Simulation summary

With GGA-PBEsol, we obtain for ScYN2 (#129) a min. optical phonon freq. at Γ (imag. as negative) of 136.6 1/cm.

Calculations on Li15Cu8Si8 (R3m) with r²SCAN, from the optical spectrum yield a Drude plasma energy ħω_p of 5.52 eV.

With BEEF-vdW, we obtain for CoBe (Pm-3m) (compare: elements) a BEEF-vdW formation energy of -0.257 eV per atom and a BEEF-vdW ensemble spread in E_form of 0.041 eV per atom.

Calculations on Ba2SrWO6 (#12) with r²SCAN yield a theoretical band gap E_g of 3.3 eV.

With GGA-PBEsol, we obtain for D03 Cu3Al ((001) plane strained biaxially by +0.8%) a min. optical phonon freq. at Γ (imag. as negative) of 159.8 1/cm.

Calculations on beta′-CuZn with GGA-PBEsol yield an atomic volume of 12 Å³ per atom. In the lab, it shows a volume of 12.77 Å³/atom (diffraction).

Calculations on chalcopyrite ZnSnAs2 (I-42d) with r²SCAN, of the electrons alone, at long wavelengths yield a birefringence of 0.001 and a n of 3.690.

With r²SCAN, we obtain for 4H-SiC, doped with 10^20.1 cm⁻³ Al, grown at 2200 °C with anion share 1 a common logarithm of the number of holes per cubic centimeter of 19.57, a thermal ionisation energy of the acceptor of 0.160 eV and a supersaturation in energy terms of -0.588 eV.

Calculations on GeBr2 (#164) with r²SCAN+rVV10 yield a mass density of 4.43 g/cm3 and a cohesive energy (E_coh) of 2.89 eV per atom.

With GGA-PBEsol, we obtain for rock-salt HfC (#225) (under uniaxial strain of -1.5% in the [001] direction) an intrinsic resistivity at 300 K of 13 μΩ-cm. Experiment gives unstrained HfC (Fm-3m) a resistivity of 40 μΩ cm (ceramic).

Calculations on UAl3C3 (#194) with r²SCAN+rVV10 yield a mass density of 6.76 g/cm3, an energy relative to competing phases of -51 meV atom⁻¹, a cohesive energy (E_coh) of 6.09 eV per atom and an electronic density of states at the Fermi level N(E_F) of 0.19 per eV per atom.

Calculations on NaAuF4 (#140) with G0W0 with spin-orbit coupling yield a theoretical band gap E_g of 6.2 eV.

Calculations on Ba3Nb2W2O13 (I4/mmm) (no spin) with r²SCAN yield an enthalpy of formation of -2.8 eV per atom.

Calculations on KVCl3 (P63/mmc) with HSE yield a theoretical smallest direct band-gap energy E_g,dir of 4.39 eV.

Calculations on Na4H3 (#166) with r²SCAN+rVV10 yield an atomic volume of 17 Å³ per atom.

With r²SCAN+rVV10, we obtain for CsBi2ClF6 (#38) a lowest optical phonon frequency at Γ of 25 1/cm, a highest zone-centre vibrational frequency including the LO shift of 492 1/cm and an average frequency of the IR-active modes of 44 1/cm.

With GGA-PBEsol, we obtain for BaPbSn4 (#191) a mass density of 7.66 g/cm3 and an electronic density of states at the Fermi level N(E_F) of 0.49 per eV per atom.

Calculations on Ba4AgCu2InO8 (I4/mmm) with r²SCAN yield a maximum altermagnetic spin splitting of 0.13 eV, an average AM spin splitting of 0.030 eV and an E(lowest non-altermagnetic order) − E(lowest altermagnetic order) of 3.9 meV per magnetic atom.

With HSE, we obtain for Au2HfCl4F2 (#69) a theoretical band gap E_g of 1.8 eV.

With GGA-PBEsol, we obtain for MgZnO2 (#115) an elastic Debye temperature θ_D of 461.2 K.

With r²SCAN, we obtain for L12 Ag3Mg an atomic volume of 17 Å³ per atom. In the lab, it shows a volume of 17.34 Å³/atom (diffraction).

Calculations on CsSbO2 (C2/c) with r²SCAN+rVV10 yield a total magnetic moment per atom of 0.0 Bohr magnetons per atom.

Calculations on C15 TiCo2 (#227) with r²SCAN yield an atomic volume of 12 Å³ per atom. Measurements on it find a volume of 12.55 Å³/atom (diffraction).

With GGA-PBEsol, we obtain for NbSiC2 (#186) a min. optical phonon freq. at Γ (imag. as negative) of 66.80 1/cm.